| Crystal | Space group | System | Theory | Remark | Result | experimental value |
|---|---|---|---|---|---|---|
| cubic RuSbZr | No. 216 | - | PBEsol + SOC | - | resistivity rise at 300 K 0.36 % per K; resistivity at 77 K 9.6 μΩ cm; resistivity of 8nm wire along best of three axes at 300 K 70 μΩ cm; current weighted mean free path at 300 K 1.8 nm; Drude lifetime at 300 K 5.2 fs; electronic thermal conductivity by Wiedemann Franz at 300 K 12 W/(m K) | - |
| Bi(011̄2) [R3̄m] on top of BaHfN₂(001) [P4/nmm] | - | - | r2SCAN+rVV10 | this method failed a lab check: work of separation | work of separation 0.533 J/m² | - |
| tetragonal CMgSc₂Ti | No. 123 | - | r²SCAN | - | states at the Fermi level per eV per atom of its element (Sc 3d) 0.68; states at the Fermi level per eV per atom of its element (Ti 3d) 1.06; states at the Fermi level per eV per atom of its element (C 2p) 0.070 | - |
| CaFe2O4-type magnesium aluminium oxide | - | interstitial H atom | r2SCAN with HSE06 band edges | - | transition level above valence band (+1/-1) 4.72 eV; transition level below conduction band (+1/-1) 2.41 eV | - |
| rhombohedral silicon hexaboride | No. 166 | - | r²SCAN | - | permittivity at 633 nm (ε1) 2.7; permittivity at 633 nm (ε2) 5.4 | - |
| monoclinic Pd(NO₃)₂·2H₂O | No. 14 | - | r2SCAN+rVV10 | - | hole mass (along c) 16 m_e; hole mass (along b) 40 m_e | - |
| CsAs2Se3 | Pnma | - | r2SCAN+rVV10 | - | formation energy -0.56 eV per atom | - |
| tetragonal CuGeHf | No. 139 | - | PBEsol + SOC | - | phonon energy below which half of the resistivity at 77 K lies 14 meV | - |
| rhombohedral HfSb₃Se₈Tl₃ | No. 166 | - | r2SCAN+rVV10 | - | electrons per atom (filled shells, Sb 5p) 2.4; electrons per atom (filled shells, Se 4p) 4.5; band centre from the valence band top (filled shells, Se 4p) -2.68 eV | - |
| tetragonal Ge₂HfO₈Si | No. 119 | - | GGA-PBEsol | doubtful | mean lattice thermal conductivity at 300 K 1.930 W/(m K); lattice thermal conductivity across the c axis at 300 K 1.827 W/(m K); mean lattice thermal conductivity at 300 K with a single isotope of each element 1.932 W/(m K) | - |
| Rb2Rh2NpS6 | C2/m | - | r²SCAN | - | mean Bader basin volume (Rb) 27.4 Å³; mean Bader basin volume (Rh) 14.2 Å³; mean Bader basin volume (Np) 18.8 Å³; mean Bader basin volume (S) 25.9 Å³ | - |
| MgAu3Zn3 | R-3 | - | r²SCAN | - | reflectance (450 nm) 68 %; reflectance (550 nm) 69 %; reflectance (633 nm) 70 %; reflectance (650 nm) 69 % | - |
| orthorhombic Au₂Sr₃Zn₃ | No. 63 | - | r²SCAN | - | states at Fermi level with spin-orbit coupling 0.60 per eV per atom | - |
| hexagonal Co₃RuY₂ | No. 194 | - | r²SCAN | - | permittivity at 633 nm (ε1) 2.4; permittivity at 633 nm (ε2) 26 | - |
| tetragonal Cu₆TaVZn₄ | No. 139 | pressurized to 10 GPa | GGA-PBEsol | - | lowest optical phonon at the zone centre (negative if imaginary) 95.85 cm⁻¹ | - |
| tetragonal C₃Ta₂Zr | No. 139 | -1.2% [100] uniaxial strain | GGA-PBEsol | - | volume 11.4 Å³ per atom | - |
| ZnSe | - | Ru migration by the interstitial mechanism, zinc-blende, charge 0, unpaired electrons: 2 | RPA+ on r2SCAN's orbitals | this method missed its lab check | migration barrier (in all three dimensions) 0.81 eV | - |
| rhombohedral magnesium carbodiimide | No. 166 | biaxially strained by +1.5% in the (0001) plane | r²SCAN | - | theoretical band gap 4.36 eV | - |
| Fm-3m Cu(110) on Pnnm PtO2(100), fit 2 | - | - | r2SCAN+rVV10 with HSE06 band edges | this method failed a lab check: a barrier's change between two metals on one substrate | electron barrier 0.966 eV; hole barrier 1.15 eV | - |
| tetragonal Ag₁₂In₃Ni | No. 123 | +1.2% [001] uniaxial strain | SOGGA11 | - | density of states within about 0.4 eV of the Fermi level 0.379 states/eV per atom | - |
| triclinic BrFeI | No. 2 | - | r2SCAN+U+rVV10 | - | electrons per atom (filled shells, Fe 3d) 6.3; band centre from the valence band top (filled shells, Fe 3d) -4.17 eV; electrons per atom (filled shells, I 5p) 5.5; band centre from the valence band top (filled shells, I 5p) -1.81 eV; electrons per atom (filled shells, Br 4p) 5.6; band centre from the valence band top (filled shells, Br 4p) -2.74 eV | - |
| monoclinic copper(II) niobate | No. 15 | - | HSE | - | net magnetic moment 0.00 μB per atom | - |
| orthorhombic AlCa₃Sb₃ | No. 62 | - | HSE | - | theoretical least direct gap 0.75 eV | band gap 0.65 eV |
| orthorhombic BiLiO₂ | No. 72 | - | r2SCAN+rVV10 | - | mean Bader basin volume (Li) 3.0 Å³; mean Bader basin volume (Bi) 20.7 Å³; mean Bader basin volume (O) 16.1 Å³ | - |
| tetragonal B₂La₃N₃Ni₂ | No. 139 | - | r²SCAN | - | rms displacement at 298 K (N, c) 0.080 Å; rms displacement at 298 K (N, perpendicular to c) 0.087 Å | - |
| B-ditantalum pentoxide | - | biaxially strained by +0.5% in the (001) plane | HSE | - | lattice constant a 12.88 Å; lattice constant b 4.898 Å; lattice constant c 5.519 Å; density 8.669 g/cm³; mean distance to the nearest neighbour 1.892 Å; shortest distance from O to its first shell of neighbours 1.836 Å | Ta2O5 (C2/c): a = 12.785, b = 4.854, c = 5.528 Å (X-ray powder diffraction, on the paper's own axes); unstrained Ta2O5 (α, orthorhombic (low)): density 8.3 g/cm³ |
| monoclinic C₆CoCs₂KN₆ | No. 14 | - | r²SCAN | - | energy above hull 25 meV/atom; cohesive energy 5.34 eV/atom; density 2.52 g/cm³ | - |
| triclinic BaCuF₈Na₂ | No. 2 | - | r²SCAN | - | volume 13.0 Å³ per atom | - |
| KTmGeCl6 | P312 | - | r2SCAN+rVV10 | - | electron density of states mass 2.1 m_e; effective density of conduction states at 300 K 7.4e+19 per cm³; distance to the next conduction band 0.24 eV; hole mass 8.6 m_e; hole density of states mass 10 m_e; effective density of valence states at 300 K 8.3e+20 per cm³ | - |
| monoclinic CdPSbSn | No. 9 | - | r2SCAN + SOC | The undoped crystal's own electrons and holes change the coefficient by 10 μV/K or more up to 10¹⁸ per cm³ at 600 K and up to 10¹⁹ at 900 K, and the second set's often at heavier doping and lower temperature too. Those values, of which some even have their sign reversed, hang on the gap, and on giving electrons and holes the same relaxation time. r2SCAN usually makes a gap too narrow. HSE06 gives these bands a gap of 0.56 eV | undoped Seebeck coefficient with scattering by density of states (300 K) -442 μV/K; undoped Seebeck coefficient with scattering by density of states (600 K) -213 μV/K; undoped Seebeck coefficient with scattering by density of states (900 K) -137 μV/K | - |
| cubic BaCu₃Se₃ | No. 223 | - | r²SCAN | - | states at the Fermi level 0.24 per eV per atom | - |
| rhombohedral P₂S₆Sn | No. 146 | - | r2SCAN+rVV10 | - | highest phonon frequency 601 cm-1; highest longitudinal phonon frequency at gamma 597 cm-1; mean phonon frequency 269 cm-1; Debye temperature of the mean phonon frequency 515 K; widest phonon gap 96 cm-1; zero point energy 50.0 meV/atom | - |